First-principles data

When InNb2O6 (space group C2/m) is calculated with r²SCAN, the single-crystal elastic constant C46 is 8.8 GPa.
When C4Nb3Ti3 (space group P3m1) (lattice fixed to that of Ti3Cr3C4) is calculated with GGA-PBEsol, the avg. NN distance rNN is 2.038 Å and the average distance from the Nb site to its first coordination shell is 2.129 Å.
When Ca2O2Sb2Se3(100) (space group C2/m) (top layer a half-occupied layer of Se, then Ca, from the bulk band edges) is calculated with HSE, the CBM depth below vacuum is 3.60 eV.
When AlBO4Pb (space group Pnma) is calculated with r²SCAN, the average Pb Bader charge is 1.38 e, the average Al Bader charge is 2.59 e, the average B Bader charge is 2.41 e and the average O Bader charge is -1.59 e.
We ran r²SCAN on Am2O2Se (space group P-3m1) and found that its real part of the dielectric constant at a wavelength of 633 nm is 3.3 and its imaginary part of the dielectric function at 633 nm is 0.12.
We ran r²SCAN on Y4GaTe3 (space group I-43m) and found that its density is 5.80 g/cc, its decomposition energy (negative if stable) is -1 meV/atom, its atomisation energy per atom is 4.68 eV atom⁻¹ and its DOS at the Fermi level is 0.35 per eV per atom.
We ran r²SCAN on PbY6O12 (space group P-1) and found that its magnetic moment per atom is 0.05 μB/atom.
When CdIrPbRh (space group F-43m) is calculated with PET-OMat-S (machine-learned potential), the lowest zone-center optical phonon frequency (negative if imaginary) is 93.81 cm⁻¹.
When Cl6CsMgRh (space group P312) is calculated with r2SCAN+D3(BJ), the lowest zone-center optical phonon frequency (negative if imaginary) is 45.89 cm⁻¹, the average ε∞ is 2.945, the direction-averaged n(0) is 1.716 and the birefringence n∥ − n⊥ relative to the optic axis is -0.144.
When Ag2BaSe2SiTe2 (space group C2) is calculated with r2SCAN+rVV10 (remark: without LO-TO splitting), the highest optical phonon frequency at Γ is 409 cm⁻¹.
When C16H20Gd2O20S2 (space group P-1) is calculated with r2SCAN+rVV10, the pressure coefficient of the band gap dE_g/dP is -55.2 meV/GPa, the calculated ∂Eg/∂(ln V) is 1.54 eV, the calculated rate of change of the minimum vertical gap with the natural logarithm of volume is 1.37 eV, the log-log slope of magnetic moment versus volume is 0.00 and the K is 27.9 GPa.
When Ta2W5 (space group I4/mmm) is calculated with PET-MAD-S 1.6 (machine-learned potential) (remark: without LO-TO splitting), the highest optical phonon frequency at Γ is 194 cm⁻¹.
We ran r2SCAN with HSE06 band edges on largely disordered Y in contact with a-HfSiO4, with 7 interfacial O atoms per nm² (remark: a learned potential made the glass; doubtful) and found that its EF − Ev at the interface is 4.995 eV.
We ran LDA on WZ indium(III) arsenide (ε_biax = -4.5% in the (0001) plane) and found that its average volume per atom is 25.5 Å³/atom. Experimentally, unstrained InAs (F-43m) has a volume of 27.79 Å³/atom (diffraction).
We ran LDA on Ga2Ti2Y (space group I4/mmm) and found that its magnetic moment per atom is 0.18 μB/atom.
When C3Cr2Ge3Ti4 (space group C2/c) is calculated with r²SCAN, the average volume per atom is 12.7 Å³/atom.